DFT results

When Ga1 In1 S4 Zn1 (space group I-4, no. 82) is calculated with r2SCAN, the specific heat at constant volume at 298 K is 0.415 J/(g K).

When Mo3 W4 (space group I4/mmm, no. 139) (under uniaxial strain of +2% in the [110] direction) is calculated with PET-MAD-S 1.6 (machine-learned potential), the atomic volume is 16 Å³ per atom.

When Cl3 P1 Zn3 (space group Pm, no. 6) is calculated with BEEF-vdW, the CBM effective mass is 0.28 m_0.

We ran HSE06 with spin–orbit coupling on hole transport in La1 N1 O2 Ti1 (space group I2_12_12_1, no. 24) and found that its 300 K Seebeck coefficient when doped to 1e+18 carriers per cubic centimeter is 607 μV/K, its 300 K Seebeck coefficient when doped to 1e+19 carriers per cubic centimeter is 409 μV/K, its 300 K Seebeck coefficient when doped to 1e+20 carriers per cubic centimeter is 216 μV/K and its 300 K Seebeck coefficient when doped to 1e+21 carriers per cubic centimeter is 51 μV/K.

We ran r2SCAN on Ca2 F7 In1 (space group P2_1/c, no. 14) and found that its energy above the ground-state hull is 3 meV/atom, its cohesive energy is 4.94 eV/atom and its ρ_calc is 4.40 g/cm3.

When Au6 Pd1 Sn1 (space group P-6m2, no. 187) is calculated with HSE06, the calculated VBM–CBM gap is 0.0 eV.

We ran r²SCAN+U+rVV10 on Cl5 Mg1 Mn1 Rb1 (space group C2/c, no. 15) and found that its site-averaged Mn spin moment (incl. induced contributions) is 5 μB.

We ran HSE06 on a neutral Si vacancy in Ta2RuCoSi2 (space group R-3m) (24-atom cell, from the pure elements) (remark: doubtful: it includes the strain energy of another functional's geometry) and found that its E_form is 2.0 eV.

We ran r2SCAN on C16 Ca1 La3 Y4 (space group I4mm, no. 107) and found that its D(E) averaged from about 0.4 eV below to about 0.4 eV above E_F is 0.249 states/eV per atom and its E_mix (ref. LaYC4 and CaYC4, both P4/nmm) is 2.431 meV/atom.

We ran r²SCAN, against HSE06's band edges on a N substitutional on O in Hf1 O4 Sr2 (space group P4_2/ncm, no. 138) and found that its classical capture barrier is 0.74 eV.

When Cu2 Ru1 Ta1 (space group I4/mmm, no. 139) is calculated with r2SCAN, the unscreened free-electron (Drude) plasma energy is 4.73 eV, the lowest bare plasma energy over all polarisations is 3.72 eV, the position of the lowest plasmon resonance is 16.18 eV, the solar-weighted absorptance of an optically thick sample is 42 %, the visible light transmission (VLT) through a 10 nm film is 12 % and the bandwidth of hyperbolic dispersion is 0.00 eV.

When interstitial Sb in SrMg2Sb2 (space group P-3m1) is calculated with r²SCAN+rVV10 with HSE06 band edges (remark: further charges may be stable), the emission FWHM at 300 K for hole capture in charge state 0 is 0.33 eV.

We ran r2SCAN on spinel Ni2GeO4 (+3% axial strain along [110] at fixed cross-section) and found that its largest local spin magnetic moment μ_spin is 1.666 μB, its elastic strain energy is 8.285 meV/atom and its applied uniaxial stress (σ > 0 for tension) is 9.269 GPa. As measured, unstrained Ni2GeO4 (spinel, Fd-3m) has an ordered moment of 2.2 μB (for Ni, neutron diffraction).

We ran r2SCAN on Hf1 Mg1 Sc1 (space group P4/nmm, no. 129) and found that its DOS at the Fermi level (SOC included) is 0.71 per eV per atom and its E_coh (SOC) is 3.93 eV/atom.

When A15 Mo3Al (space group Pm-3n) is calculated with AM05, the atomic volume is 15 Å³ per atom.

When C8 Co3 Ru1 Sc4 (space group I-42m, no. 121) is calculated with HSE06, the calculated VBM–CBM gap is 0.0 eV.

When Co3Pd3Pt2 (space group Cmmm) is calculated with r²SCAN with spin–orbit coupling, the Pt orbital moment for magnetization along the b axis is 0.112 μB and the orbital moment per Pt atom (M ∥ a) is 0.111 μB.

We ran r2SCAN on Ag4 F10 Pa1 (space group I4/m, no. 87) and found that its principal EFG component V_zz at the Ag site is 3.45 ×10²¹ V/m² and its silver electric field gradient (EFG) asymmetry parameter is 0.46.

When Cr1 F6 In1 Sb1 (space group P1, no. 1) is calculated with r²SCAN+U+rVV10, the CBM effective mass is 1.20 m_0.

When a neutral Ru vacancy in C15 LaRu2 (space group Fd-3m) (Ru-rich) is calculated with r2SCAN, the formation energy before relaxation is 1.02 eV and the net moment change is 0.0 μB.

We ran r²SCAN+rVV10 on NaLi2AcBi2 (space group P-3m1) (at 600 K) and found that its lattice thermal conductivity (κ_l) along [100] is 2.1 W/mK, its κ_L,b is 2.1 W/mK and its lattice thermal conductivity along [001] is 1.5 W/mK.

When SrCaPdAu (space group F-43m) is calculated with r2SCAN, the Drude plasma frequency is 5.14 eV, the root-mean-square Fermi velocity is 6.66 ×10⁵ m/s and the ρ_0 × λ is 13.9 ×10⁻¹⁶ Ω m².

When an As substitutional on N next to interstitial Be in Ga1 N1 is calculated with HSE06, the association energy for E_F at the VBM (> 0 is attractive) is -0.30 eV and the association energy for E_F at midgap (> 0 is attractive) is 0.10 eV.

We ran r²SCAN+rVV10 on palmierite-type Sr3V2O8 and found that its atomic volume is 14 Å³ per atom. Measurements on it find a volume of 14.10 Å³/atom (diffraction).

We ran r²SCAN+rVV10 on BaPt2Sb2 (space group C2/m) and found that its real part of the dielectric function at 633 nm is 0.97 and its imaginary permittivity ε″ at 633 nm is 14.

We ran r2SCAN on F4 Ga1 Na1 (space group Pbcn, no. 60) and found that its CBM effective mass is 0.59 m_0.

We ran r²SCAN with HSE06 band edges on an O interstitial in Nb1 O3 Rb1 (space group P4mm, no. 99) (at the defect's most favorable μ limit) (remark: further charges may be stable) and found that its formation energy (charge 0, Fermi level at VBM) is 2.11 eV and its formation energy (charge -2, Fermi level at VBM) is 5.80 eV.

We ran r2SCAN on Mn1 O6 Rh1 Sb1 (space group P-31c, no. 163) and found that its Curie temperature (Tc) is 366 K, its MFA critical temperature T_c is 424 K, its Weiss constant θ is 424 K and its bandwidth of the spin-wave dispersion is 106 meV.

We ran r2SCAN on a neutral Ru vacancy in a sheet of Ag2RuBr6 (36-atom cell) (remark: doubtful) and found that its work function Φ is 6.5 eV.

When a B2 ScPt(100) slab (Pt termination above Sc) is calculated with r2SCAN, the work function Φ is 4.9 eV.

When Rb4SiO4 (space group P-1) is calculated with r2SCAN, the longest Rb–X distance (X = first-shell neighbor) is 3.004 angstrom.

We ran r2SCAN on As3 Ca2 Cu1 Rh4 (space group P-4m2, no. 115) and found that its principal EFG component V_zz at the Ca site is 0.63 ×10²¹ V/m², its calcium electric field gradient (EFG) asymmetry parameter is 0.79, its abs(C_Q) for Ca is 0.620 MHz, its frequency of the uppermost Ca NQR line is 0.124 MHz, its principal EFG component V_zz at the Cu site is -0.56 ×10²¹ V/m² and its copper electric field gradient (EFG) asymmetry parameter is 0.00.